First-principles data

Ba$_2$Mg$_{17}$ in R-3m, no. 166 by a learned potential, at 300 K with vibrations, on a structure that the potential relaxed and DFT didn't => vibrationally corrected equilibrium volume at 300 K (machine learning interatomic potential) 26.93 Å³ per atom
thorium diphosphate in P2$_1$/m, no. 11 by r2SCAN+rVV10 => calculated minimum direct energy gap 5.90 eV
vanadium(III) oxide bromide, 2D sheet, uniaxial strain of +4% parallel to the shortest primitive vector by PBEsol => work function 5.0 eV
Na$_2$NiF$_6$ in P321, no. 150 by r2SCAN => density 3.10 g/cm^3, energy above the convex hull of competing phases -125 meV/atom, cohesion energy 3.74 eV/atom
antiperovskite Sc$_3$InN by PBE => volume 18 Å³ per atom [measured: volume = 17.60 Å³/atom (diffraction)]
Li$_2$BaTiSe$_4$ in I-42m, no. 121 by r2SCAN, static, by perturbation theory => powder-averaged static SHG coefficient 29.28 pm/V, static SHG d$_{max}$ (parallel polarizations) 40.00 pm/V
cadmium dichloride in R-3m, no. 166 by PET-MAD-S 1.6+D3(BJ) (machine-learned potential) => volume 25 Å³ per atom [measured: volume = 24.94 Å³/atom (diffraction)]
Ir$_3$Zn in Pm-3m, no. 221 by PBE => bulk modulus B 268 GPa
GdRhZn in Pnma, no. 62 by r2SCAN => ΔE$_f$ -0.7 eV/atom
Rh2CuIn in Fm-3m by r2SCAN => density 10.88 g/cm^3, energy above the convex hull of competing phases 54 meV/atom, cohesion energy 4.49 eV/atom, N(E$_F$) 0.76 per eV per atom
NbMoN$_2$ in P6$_3$/mmc, no. 194 by PBEsol => electronic density of states near the Fermi level (within about 0.2 eV) 0.284 states/eV per atom, G$_H$ 249.2 GPa, isotropic Young's modulus in the Voigt–Reuss–Hill (VRH) scheme 606.7 GPa, c$_{11}$ 623.4 GPa, c$_{12}$ 189.7 GPa, c$_{13}$ 202.1 GPa
LaMg in Pm-3m, no. 221, in the unit cell of LaZn by r2SCAN => average distance from each atom to its closest neighbor 3.250 Å, mean Mg-site bond distance (CN = 8) 3.250 Å